- Mo3Al2C (β-Mn type, P4132, Z = 4, polycrystal, synthesized at 4 GPa, measured at ambient pressure, powder XRD): unit cell volume (measured) 323.2 Å³
- TlC4O2F2 (P-1, 18 atoms per cell, 293 K, diffraction): unit cell volume (measured) 244.7 Å³
- ZrFe2 (Fd-3m, Z = 8, polycrystal, powder XRD): unit cell volume (measured) 354.1 Å³
- Rb2SnCl6 (Fm-3m, 36 atoms per cell, diffraction): unit cell volume (measured) 1030 Å³
- K7SrLu2B15O30 (R32, hexagonal axes, 165 atoms per cell, 296 K, diffraction): unit cell volume (measured) 2246 Å³
- HoCu4Ag (AuBe5 type, F-43m, 24 atoms per cell, powder, X-ray diffraction): unit cell volume (measured) 358.1 Å³
- Sm2Pt2O7 (pyrochlore, Fd-3m, Z = 8, powder): unit cell volume (measured) 1096 Å³
- SnTe3O8 (cubic, Ia-3, Z = 8): unit cell volume (measured) 1384 Å³
- Gd3GaFeS7 (P63, 24 atoms per cell, 293 K, X-ray diffraction): unit cell volume (measured) 498.7 Å³
- VTeH9C3NO5 (P21/c, Z = 4, 100 K, diffraction): unit cell volume (measured) 768.2 Å³
- HoP5O14 (Pnma, 80 atoms per cell, diffraction): unit cell volume (measured) 989.3 Å³
- La2InSi2 (Pbam, Z = 4, single crystal, single-crystal XRD): unit cell volume (measured) 503.4 Å³